DFT results

LDA run on TiNiIn (P63/mmc) finished: electronic density of states near the Fermi level (within about 0.2 eV) = 0.705 states/eV per atom
r2SCAN+U run on VSiO3 (C2/c) finished: shear modulus = 79 GPa, Young's modulus (Y) = 202 GPa
r2SCAN run on SrRu2Ga5 (Immm) finished: N(E_F) = 0.49 per eV per atom
r2SCAN run on Ti3Mn2Rh (P4/mmm) finished: lightness (L*) = 78, a* (CIELAB colour) = 2, CIELAB b* (+ yellow, − blue) = 1, C* = 2
LDA+SOC run on tungsten disulfide (WS2) (P-6m2) finished: average volume per atom = 19 A^3/atom; vs experiment: WS2 (R3m): volume = 17.74 Å³/atom (diffraction)
r2SCAN run on GaAlBAs3 (Imm2) finished: unit-cell parameter a = 3.768 angstrom, unit cell dimension b = 3.784 angstrom, unit-cell parameter c = 16.51 angstrom
r2SCAN run on YSc3O6 (Ia-3), Sc 2p XPS peak, reference: scandium, in space group 194 finished: E_B measured from E_VBM = 398.59 eV, core-electron binding energy shift (ΔCEBE) = 0.29 eV, initial-state BE shift = -2.36 eV, BE shift due to core-hole screening = 2.66 eV
LAK run on InAlP2 (P3m1) finished: ΔE_f = -0.6 eV atom⁻¹
r2SCAN run on SrScPd2 (P4/mmm) finished: interband imaginary permittivity ε″ at 0.5 eV = 24, interband imaginary permittivity ε″ at 0.75 eV = 32, interband imaginary permittivity ε″ at 1 eV = 26, interband imaginary permittivity ε″ at 1.25 eV = 23, interband imaginary permittivity ε″ at 1.5 eV = 16, interband imaginary permittivity ε″ at 2 eV = 11
HSE06 run on GdZnPO (R-3m), (11-20)-oriented surface, 5.8 Å film finished: conduction band minimum below the vacuum level = 2.7 eV
PBEsol run on Pt3Au6ZnHg2 (Cmm2) (remark: without LO-TO splitting) finished: ω_max(Γ) = 162 cm⁻¹
r2SCAN + spin-orbit coupling run on CsRbTe5 (Cm) finished: spin splitting of the valence band = 0.00 meV, linear-in-k valence-band spin-splitting parameter = 0.06 eV Å, spin-orbit-induced spin splitting in the conduction band = 21 meV
r2SCAN run on Hf2Al (I4/mcm) finished: N(E_F) = 0.87 per eV per atom
r2SCAN run on Cu2TeS (P-4m2) finished: density = 5.77 g/cm3, formation energy with respect to competing phases = 1 meV atom⁻¹, cohesive energy = 3.44 eV atom⁻¹, electronic density of states at the Fermi level N(E_F) = 0.57 per eV per atom
r2SCAN run on Zr2MnFe3 (R-3m) finished: density = 7.41 g/cm3, formation energy with respect to competing phases = 5 meV atom⁻¹, cohesive energy = 4.95 eV atom⁻¹, electronic density of states at the Fermi level N(E_F) = 0.34 per eV per atom
r2SCAN run on Co2NiPt (P4/mmm) finished: density = 12.81 g/cm3, formation energy with respect to competing phases = 16 meV atom⁻¹, cohesive energy = 5.05 eV atom⁻¹, electronic density of states at the Fermi level N(E_F) = 0.67 per eV per atom
HSE06 run on Sr2Mg2As3 (C2/m) finished: calculated band gap E_g = 1.0 eV
r2SCAN run on A15 Zr3Au, (100)-oriented surface finished: specific surface energy = 1.9 J m⁻²
r2SCAN run on gadolinium pyrosilicate (Gd2Si2O7) (C2/m) finished: F_vib including zero-point energy at 50 K = 81 meV atom⁻¹, F_vib including zero-point energy at 100 K = 79 meV atom⁻¹, F_vib including zero-point energy at 200 K = 70 meV atom⁻¹, F_vib including zero-point energy at 298 K = 54 meV atom⁻¹, F_vib including zero-point energy at 600 K = -27 meV atom⁻¹, F_vib including zero-point energy at 1000 K = -187 meV atom⁻¹
HSE06 run on thulium oxyorthosilicate (Tm2SiO5) (P21/c) (remark: 4f levels left out) finished: calculated E_g (direct) = 6.79 eV
r2SCAN run on Zr2Ti4Au3N3 (C2/c) finished: Zr 4d electron count per atom (filled states) = 2.8, occupied Zr 4d band centre relative to E_F = -2.83 eV, Ti 3d electron count per atom (filled states) = 2.7, occupied Ti 3d band centre relative to E_F = -2.53 eV, Au 5d electron count per atom (filled states) = 9.6, occupied Au 5d band centre relative to E_F = -4.99 eV
r2SCAN+rVV10 run on Hg3Te2IBr (C2/m) finished: average electron effective mass = 0.43 m0
HSE06 + spin-orbit coupling run on CsHSi2O5 (Pnma), holes (remark: The holes are so heavy that they may hop rather than move in bands, which the calculation assumes) finished: Seebeck coefficient (1e+18 cm⁻³ doping, 900 K) = 836 uV/K, Seebeck coefficient (1e+19 cm⁻³ doping, 900 K) = 637 uV/K, Seebeck coefficient (1e+20 cm⁻³ doping, 900 K) = 439 uV/K, Seebeck coefficient (1e+21 cm⁻³ doping, 900 K) = 241 uV/K
r2SCAN+rVV10 run on Ba3Zr2S7 (P42/mnm) finished: energy above the hull (EAH) = 0.0 meV atom⁻¹, cohesive energy = 5.56 eV atom⁻¹, density = 4.26 g/cm3
HSE06 run on Pb3Cu3(PO4)4 (C2/c) finished: calculated band gap E_g = 3.6 eV
r2SCAN run on YCuSn3 (Pbcm) finished: calculated band gap E_g = 0.0 eV
r2SCAN run on NiGaGe (F-43m), (100)-oriented surface, terminated by a half-occupied layer of Ni, with GaGe beneath finished: mean in-plane tensile surface stress = 0.4 N/m
r2SCAN run on Zr2Pd2Zn3 (C2/m) finished: Zr 4d electron count per atom (filled states) = 3.3, occupied Zr 4d band centre relative to E_F = -2.09 eV, Pd 4d electron count per atom (filled states) = 9.3, occupied Pd 4d band centre relative to E_F = -3.81 eV, Zn 3d electron count per atom (filled states) = 9.9, occupied Zn 3d band centre relative to E_F = -7.41 eV
TM run on BaCa3Au2O4Cl2 (Pm) finished: average volume per atom = 20 A^3/atom
PBEsol run on Be3ZnS3Se (P3m1) finished: ΔE_f = -0.9 eV atom⁻¹
r2SCAN+rVV10 run on Cs2NpAt6 (Fm-3m) finished: net magnetic moment μ = 0.0 μB per atom
MACE-MPA-0 (machine-learned potential) run on GdCuO2 (R-3m) finished: average volume per atom = 16 A^3/atom